Laboratory data

[experimental] KCrPO4F (Pna21, 64 atoms per cell, diffraction): unit cell volume = 855.8 Å³
[experimental] CaAl12O19 (magnetoplumbite type, P63/mmc, Z = 2): unit cell volume = 588.4 Å³
[experimental] Pa (tetragonal, I4/mmm, 2 atoms per cell, 298 K): unit cell volume = 49.88 Å³
[experimental] N2 (P63/mmc, Z = 2, 45 K): unit cell volume = 93.81 Å³
[experimental] Ba2HoB2ClO6 (P21/m, 24 atoms per cell, diffraction): unit cell volume = 383.5 Å³
[experimental] ErCuSi (P63/mmc, Z = 2): unit cell volume = 107.8 Å³
[experimental] MnAl2O4 (partially inverse spinel, Fd-3m, Z = 8): unit cell volume = 559.9 Å³
[experimental] PuB6 (cubic, Pm-3m, 7 atoms per cell): unit cell volume = 69.6 Å³
[experimental] C3H10N2Cl2 (P21/c, Z = 4, 173 K, diffraction): unit cell volume = 663.6 Å³
[experimental] Cu2ZnSnS4 (alloy, I-42m, 16 atoms per cell, synchrotron powder X-ray diffraction): unit cell volume = 320.1 Å³
[experimental] Si3N4 (α, P31c, 28 atoms per cell): unit cell volume = 293.1 Å³
[experimental] V2N (β, hexagonal ε-Fe2N type, P-31m, Z = 3, at nitrogen-rich phase boundary): unit cell volume = 94.81 Å³
[experimental] HfCr2 (C14, P63/mmc, Z = 4): unit cell volume = 183.1 Å³
[experimental] ErCoH8C6N6O4 (Cmcm, 104 atoms per cell, 225 K, diffraction): unit cell volume = 1238 Å³
[experimental] LaAlO3 (ideal cubic perovskite, Pm-3m, Z = 1): unit cell volume = 55.66 Å³
[experimental] Hg2TeO5 (Pna21, Z = 4, diffraction): unit cell volume = 429.4 Å³